Computed values

Calculations on monoclinic Pt$_4$HgSe$_2$S$_3$ (space group C2/c) with r2SCAN+rVV10 yield a formation energy of -0.40 eV per atom.
Calculations on cubic BAs (space group F-43m) with optB88-vdW yield a volume per atom of 14.1 Å3/atom. In experiments on it, the volume is 13.63 Å³/atom (diffraction).
With r2SCAN, we obtain for the (103) surface of TbFe2Si2 (space group I4/mmm) a WF of 3.90 eV.
With r2SCAN, we obtain for gallium-doped silicon with a dopant concentration of 10^20.3 cm⁻³, grown at 900 °C under a hydrogen partial pressure of 10^−2 bar and subsequently annealed at 675 °C a log10 of the hole concentration in cm⁻³ of 20.30 and a chemical-potential supersaturation of 0.105 eV.
Calculations on NbPd2Zn (space group P4/mmm) with r2SCAN yield a density ρ of 10.27 g/cm^3, a signed distance to the hull of all other phases (positive above) of 5 meV per atom, an atomization energy per atom of 4.49 eV per atom and a total DOS at the Fermi energy of 0.47 per eV per atom.
Calculations on orthorhombic BaFe$_2$O$_4$ (barium monoferrite) (space group Ima2) (transition: Néel) with r2SCAN+U fit to orders, Monte Carlo yield a Néel temperature from energy mapping of 731 K. In experiments on BaFe2O4 (orthorhombic, Cmc21), the Néel temperature is 880 K.
Calculations on BaCaAuCl2F3 (space group Cmme) with r2SCAN yield a density ρ of 5.04 g/cm^3, a signed distance to the hull of all other phases (positive above) of 62 meV per atom and an atomization energy per atom of 4.57 eV per atom.
Calculations on Si: silicon with 1 As and 3 Si added, in charge state +2, structure 86823c with r2SCAN yield an energy referenced to the starting point of -0.89 eV.
Calculations on tetragonal RuSrN (space group P4$_2$/mmc) with r2SCAN+rVV10 (remark: the magnetic order is undecided) yield a largest atom-resolved magnetic moment of 0.22 μB, a saturation magnetisation μ_0M_s of 0.00 T, a Fermi-level spin polarization magnitude of 0.0 % and an energy by which FM order is favored over the best competing order of -1 meV per magnetic atom.
With PBEsol, we obtain for tetragonal Zr$_2$GaGeTe$_2$ (space group P$\bar{4}$m2) a phonon contribution to the resistivity at T = 300 K along the best-conducting axis of 16.15 μΩ cm, a resistivity anisotropy ρ$_{max}$/ρ$_{min}$ of 2.85, an electron-phonon resistivity at 77 K in the Ziman approximation of 3.09 μΩ cm, a temperature coefficient of resistivity (TCR) due to electron-phonon scattering at 300 K of 0.36 % per K, a Drude scattering time τ at 300 K of 20.9 fs and a plasma frequency (PBEsol) of 3.37 eV.
With HSE06, we obtain for chalcopyrite BeCN$_2$ a calculated E$_g$^dir of 5.18 eV and a density ρ of 3.38 g/cm^3.
Calculations on Ba2TaMoO6 (space group P-3m1) with r2SCAN yield a total magnetic moment per atom of 0.00 Bohr magnetons per atom.
With r2SCAN, we obtain for orthorhombic Pd$_2$CoTe$_2$ (space group Ibam) a volume per atom of 18.3 Å3/atom.
With WC, we obtain for FeCo3 (space group Cmmm) a N(E) within ~0.2 eV of E$_F$ of 1.010 states/eV per atom, a ⟨v$_F$⟩ of 2.936 10⁵ m/s, a near-E$_F$ spin polarization of -64.17 % and a largest atomic spin magnetic moment of 2.505 μB.
Calculations on monoclinic SnAl$_3$Dy$_2$La$_{10}$ (space group Pm) with r2SCAN yield a density ρ of 6.47 g/cm^3, a signed distance to the hull of all other phases (positive above) of 23 meV per atom and a total DOS at the Fermi energy of 0.85 per eV per atom.
Calculations on chalcopyrite copper aluminum disulfide (space group I$\bar{4}$2d) with HISS yield a calculated bandgap energy E$_g$ from HISS of 3.63 eV and a calculated excess of the smallest direct bandgap over the fundamental bandgap at the HISS level of 0.00 eV. Measurements on it find a band gap of 3.45 eV.